Calculated properties

Compound; Space group; Case; Theory; Remark; Result; measured
monoclinic MnSb2S4; -; -; r2SCAN+rVV10; without LO-TO splitting; highest zone-center phonon 332 cm-1; -
KLiCu2Cl4; I222; (001) surface, 12.0 Å film; PBEsol; -; surface electron affinity 3.00 eV; -
Ca2GeO4; Fddd; -; r2SCAN; -; "electron Frohlich coupling 2.02; electron polaron binding 133 meV; electron polaron mass 0.64 m_e; hole Frohlich coupling 4.16; hole polaron binding 283 meV; hole polaron mass 5.0 m_e"; -
RbAuI2; R-3m; -; HSE06; -; "calculated least direct gap 4.65 eV; calculated band gap with spin-orbit coupling 3.77 eV; calculated least direct gap with spin-orbit coupling 4.29 eV"; -
NaHg2F5; Cmcm; -; r2SCAN with spin–orbit coupling; -; "valence spin splitting 0.00 meV; valence spin splitting coefficient α 0.00 eV Å; conduction spin splitting 0.00 meV; conduction spin splitting coefficient α 0.00 eV Å"; -
GeSeTe; Immm; -; r2SCAN+D3(BJ); -; "lattice constant a 3.759 Å; lattice constant b 7.801 Å; lattice constant c 12.32 Å; density 5.135 g/cm³; mean distance to the nearest neighbour 2.478 Å; shortest distance from Te to its first shell of neighbours 2.597 Å"; GeSeTe (α): density = 5.6 g/cm³
Y3InP; Pnma; -; r2SCAN+rVV10; -; "mean Bader charge (Y) 1.46 e; mean Bader charge (In) -2.21 e; mean Bader charge (P) -2.17 e"; -
LaMnO4; I41/amd; -; r2SCAN+U; -; "vibrational free energy (50 K) 65 meV/atom; vibrational free energy (100 K) 63 meV/atom; vibrational free energy (200 K) 52 meV/atom; vibrational free energy (298 K) 34 meV/atom; vibrational free energy (600 K) -60 meV/atom; vibrational free energy (1000 K) -240 meV/atom"; -
Ta4Ni12C; Cmmm; NSP calculation; r2SCAN; -; formation energy -0.24 eV/atom; -
Mn3FeSi4; R3; -; r2SCAN; -; "elastic constant (C11) 332 GPa; elastic constant (C12) 111 GPa; elastic constant (C13) 122 GPa; elastic constant (C33) 343 GPa; elastic constant (C44) 120 GPa; elastic constant (C14) 16.7 GPa"; -
LiBaAs; P-6m2; point defect Li_i; r2SCAN+rVV10 with HSE06 band edges; further charges may be stable; "transition level above valence band (+1/0) 0.91 eV; transition level below conduction band (+1/0) 0.32 eV"; -
NbMo2Ru9; P-3m1; -; SevenNet-0 (machine-learned potential); -; formation energy -0.10 eV/atom; -
Ba3Ga2O6; I4/mmm; -; SevenNet-0 (machine-learned potential); -; formation energy -2.33 eV/atom; -
Ca3Pd4Sn4; Immm; -; r2SCAN; -; "mean Bader charge (Ca) 1.42 e; mean Bader charge (Pd) -0.86 e; mean Bader charge (Sn) -0.21 e"; -
ZnO; -; -; PBEsol+U; -; volume 10.7 Å³/atom; volume = 11.90 Å³/atom (298 K, diffraction)
dolomite-type SrMgC2O6; -; -; r2SCAN+D3(BJ); -; electron effective mass 1.45 m_e; -
Cd2HgSeTe2; Imm2; -; Stillinger-Weber (force field); -; lowest optical phonon at the zone centre (negative if imaginary) 54.89 cm⁻¹; -
LaMgCuP2; P3m1; -; r2SCAN shifted to the HSE06 gap; -; "refractive index at long wavelengths 3.35; electronic permittivity 11.2; refractive index at 589 nm 4.74; birefringence at long wavelengths 0.047; birefringence at 589 nm 0.665; onset of direct absorption at 1 per μm 1.83 eV"; -
Ni2PdGa; P4/mmm; -; r2SCAN; -; "states at the Fermi level per eV per atom of its element (Ni 3d) 0.75; states at the Fermi level per eV per atom of its element (Pd 4d) 0.24; states at the Fermi level per eV per atom of its element (Ga 4s) 0.14; states at the Fermi level per eV per atom of its element (Ga 4p) 0.15"; -
SrAlSiH; P3m1; -; r2SCAN; signs depend on the cell's orientation; "electrons' part of the Pockels coefficient (r33) -10.4 pm/V; electrons' part of the Pockels coefficient (r51) -1.54 pm/V; electrons' part of the Pockels coefficient (r22) -0.39 pm/V; electrons' part of the Pockels coefficient (r13) -1.24 pm/V"; -
Eu3AsSe2; Immm; -; r2SCAN+rVV10; -; "site moments (As) -0.18 μB; site moments (Se) -0.09 μB"; -
YVS3; Pnma; -; r2SCAN; -; "energy above hull 31 meV/atom; cohesive energy 5.32 eV/atom; density 4.07 g/cm³"; -
Ca2MnTaO6; P-1; -; r2SCAN+U; Some of its fitted couplings may be false, so none of these values can be relied on; Curie Weiss temperature -24 K; -
non-crystalline Te0.82Ge0.1Sb0.08; -; -; r2SCAN+rVV10; a learned potential made the glass; "harmonic heat capacity (500 K) 0.203 J/(g K); harmonic heat capacity (600 K) 0.204 J/(g K)"; -